{"compound": "orthorhombic Cu2PtCl6", "space_group": "Pnnm", "method": "HSE06", "calculated Eg^dir [eV]": 1.82}
{"compound": "cubic perovskite RbSnI3", "method": "HSEsol", "magnetic moment per atom [Bohr magnetons per atom]": 0.0}
{"compound": "monoclinic ZrSe2S", "space_group": "P21/m", "method": "r²SCAN+rVV10", "crystal density [g/cm3]": 5.13, "E_hull (compound itself excluded from the hull) [meV/atom]": -22, "atomisation energy per atom [eV atom⁻¹]": 4.95}
{"compound": "TiTaGe2", "space_group": "R-3m", "method": "PBE", "bulk elastic modulus [GPa]": 129}
{"compound": "Zn8Al", "space_group": "R-3m", "method": "r²SCAN", "crystal density [g/cm3]": 6.97, "E_hull (compound itself excluded from the hull) [meV/atom]": 20, "atomisation energy per atom [eV atom⁻¹]": 1.69, "electronic DOS g(EF) [per eV per atom]": 0.21}
{"compound": "monoclinic Ca2(O2)Cl2", "space_group": "C2/m", "method": "optB86b-vdW", "crystal density [g/cm3]": 2.62, "E_hull (compound itself excluded from the hull) [meV/atom]": 33}
{"compound": "Sc2Ti2Fe2P3", "space_group": "Amm2", "method": "r²SCAN", "calculated bandgap [eV]": 0.0}
{"compound": "BaSiS3", "space_group": "P63/mmc", "method": "r²SCAN", "formation energy per atom [eV atom⁻¹]": -1.4}
{"compound": "monoclinic LiBeB", "space_group": "P21/m", "method": "PBEsol with the coupling to phonons", "linear specific heat coefficient [mJ/(mol K²)]": 0.95}
{"compound": "InSnBr3", "space_group": "R-3", "method": "optB86b-vdW", "formation energy per atom [eV atom⁻¹]": -0.7}
{"compound": "tetragonal CuSi2BAs4", "space_group": "I-4", "method": "r²SCAN", "magnetic moment per atom [Bohr magnetons per atom]": 0.0}
{"compound": "monoclinic BaLaON", "space_group": "Cc", "method": "r²SCAN+rVV10", "crystal density [g/cm3]": 6.37, "E_hull (compound itself excluded from the hull) [meV/atom]": 67, "atomisation energy per atom [eV atom⁻¹]": 5.67}
{"compound": "monoclinic Pb3GeTeSe3", "space_group": "Cm", "method": "HSEsol", "calculated minimum direct band gap [eV]": 0.540}
{"compound": "hexagonal diamond Si", "space_group": "P63/mmc", "system": "+0.75% shear strain between [1-100] and [11-20]", "method": "RPBE", "lowest zone-center optical phonon frequency (negative if imaginary) [cm⁻¹]": 106.2}
{"compound": "cubic Fe2CoGa", "space_group": "F-43m", "method": "r²SCAN", "formation energy per atom [eV atom⁻¹]": -0.1}
{"compound": "RhS2", "space_group": "P42/mnm", "observed": "RhS2 (Pa-3): volume = 14.52 Å³/atom (diffraction)", "method": "PBE", "volume per atom [Å³/atom]": 18}
{"compound": "MgCdSiS4", "space_group": "I-4", "method": "HSE06", "calculated bandgap [eV]": 3.6}
{"compound": "hexagonal RbTe", "space_group": "P-62m", "method": "PBE", "crystal density [g/cm3]": 3.60, "E_hull (compound itself excluded from the hull) [meV/atom]": -17, "atomisation energy per atom [eV atom⁻¹]": 2.44}
{"compound": "tetragonal GeO2", "space_group": "I41/amd", "observed": "GeO2 (P42/mnm): volume = 9.21 Å³/atom (diffraction)", "method": "PBEsol", "volume per atom [Å³/atom]": 11}
{"compound": "hexagonal K3As", "space_group": "P63/mmc", "method": "HSE06", "calculated Eg^dir [eV]": 0.74}
{"compound": "monoclinic NaBiTe2O8", "space_group": "C2", "method": "PBEsol", "e33,max [C m⁻²]": 0.88, "largest d33 over all crystal orientations [pC/N]": 13.7, "maximum piezoelectric voltage constant g33 [mV m/N]": 91.8, "largest shear piezoelectric strain constant [pC/N]": 23.5, "dh [pC/N]": 12.3, "highest piezoelectric coupling k² for thickness-longitudinal vibration [%]": 6.4}
{"compound": "NaV2O4", "space_group": "Pnma", "method": "r²SCANh", "highest magnetic moment on any atom [Bohr magnetons]": 1.44, "magnetization [T]": 0.00}
{"compound": "tetragonal Li12Cu5Al3", "space_group": "P4mm", "system": "no spin", "method": "PBE", "crystal density [g/cm3]": 2.50, "atomisation energy per atom [eV atom⁻¹]": 2.46, "electronic DOS g(EF) [per eV per atom]": 0.41}
{"compound": "Rb2AgInBr6", "space_group": "P21/c", "method": "HSE06", "calculated bandgap [eV]": 2.0}
{"compound": "rhombohedral Na3SbS4", "space_group": "R3c", "method": "PBE", "crystal density [g/cm3]": 2.75, "E_hull (compound itself excluded from the hull) [meV/atom]": 6, "atomisation energy per atom [eV atom⁻¹]": 3.04}
{"compound": "trigonal Sc2IrO6", "space_group": "P312", "method": "r²SCAN", "volume per atom [Å³/atom]": 12}
{"compound": "hcp Hf", "space_group": "P63/mmc", "system": "at 4 GPa", "observed": "Hf (P63/mmc) at ambient pressure: electron–phonon coupling constant = 0.34 (by McMillan's formula, from Tc and Debye temperature, mu* = 0.13); Hf (hexagonal, P63/mmc) at ambient pressure: resistivity = 32 μΩ cm (single crystal, in the basal plane, 273 K), resistivity = 32.7 μΩ cm (single crystal, along c, 273 K)", "method": "PBEsol", "lowest zone-center optical phonon frequency (negative if imaginary) [cm⁻¹]": 77.12, "basal-plane ρe-ph at room temperature [μΩ-cm]": 30.03, "phonon contribution to the c-axis resistivity at room temperature [μΩ-cm]": 26.26, "electron-phonon coupling constant λ": 0.411, "electron mean free path at room temperature [nm]": 5.189}
{"compound": "cubic Hg4B6O13", "space_group": "I-43m", "method": "r²SCAN", "crystal density [g/cm3]": 7.26, "E_hull (compound itself excluded from the hull) [meV/atom]": 71, "atomisation energy per atom [eV atom⁻¹]": 5.07}
{"compound": "hexagonal Rb2ThF6", "space_group": "P-62m", "method": "at 0 K, r²SCAN", "maximum rij^S [pm/V]": 1.11, "maximum clamped electro-optic figure of merit n³r [pm/V]": 3.8, "maximum clamped n³r/ε (ε along the applied field) [pm/V]": 0.64}
{"compound": "orthorhombic BiSeI", "space_group": "Pnma", "method": "r²SCAN, of the electrons alone", "linear birefringence": 0.636, "index of refraction": 3.043}
{"compound": "Cs2RbScAs2O6", "space_group": "P-3m1", "method": "r²SCAN", "crystal density [g/cm3]": 4.72, "E_hull (compound itself excluded from the hull) [meV/atom]": 67, "atomisation energy per atom [eV atom⁻¹]": 4.49}
{"compound": "cubic RbBr", "space_group": "Fm-3m", "system": "on the lattice of KBr", "observed": "RbBr (Fm-3m): highest zone-centre phonon = 88 cm⁻¹ (film, far-infrared transmission)", "method": "PBE", "remark": "without LO-TO splitting", "highest-frequency Γ mode without LO–TO splitting [cm⁻¹]": 105}